DFT results

formula & space group & system & measured & functional & remark & theoretical E_gap [eV] \\
\hline
C22H20CoN6O10 & P-1, #2 & - & - & HSE06 & - & 2.86 \\
MnOF & C2/m, #12 & - & - & HSE06 & - & 3.03 \\
TiGe2 (titanium digermanide) & P6222, #180 & - & TiGe2 (Fddd): band gap 0 eV (metallic, no gap) & HISS & - & 0.00 \\
Sr3CaO4 & Pm-3m & - & - & PBE0 & - & 5.60 \\
Ti2Pt3Ni3 & Pmmm, #47 & - & - & PBEsol & - & 0.00 \\
Ba3Sr3Pb2SbGe3 & C2, #5 & biaxially strained by +2% in the (010) plane, cell otherwise fixed & - & HSE06 & - & 0.00 \\
TiSnCl6 & R-3, #148 & - & - & DD-RSH-CAM with spin-orbit coupling & - & 2.58 \\
Ag7Cu & P4/mmm, #123 & (110) in-plane biaxial strain of +2% & - & r2SCAN & - & 0.00 \\
LiScSnF6 & P312 & - & - & HSE06 & - & 5.68 \\
Mn3V2O8 (manganese orthovanadate) & P-1, #2 & lattice parameters set to Zn3V2O8 values & - & PBE0 & - & 2.46 \\
MnCrO4 & C2/m & - & - & HSE06 & - & 2.23 \\
LuBr3 (lutetium bromide) & C2/m, #12 & - & - & HSE06 & - & 5.05 \\
BaZnS2 & C2/c & - & - & HSE06 & - & 3.38 \\
Au5Co & Cmmm, #65 & - & - & MS-PBEl & - & 0.00 \\
Sb2Se2S & R-3m & - & Sb2Se2S (alloy, Pnma): band gap 1.25 eV (nanostructure, optical absorption) & HSE06 & - & 0.31 \\
Tb2MnVO8 & I-4m2, #119 & - & - & r2SCAN+rVV10 & 4f levels left out & 1.60 \\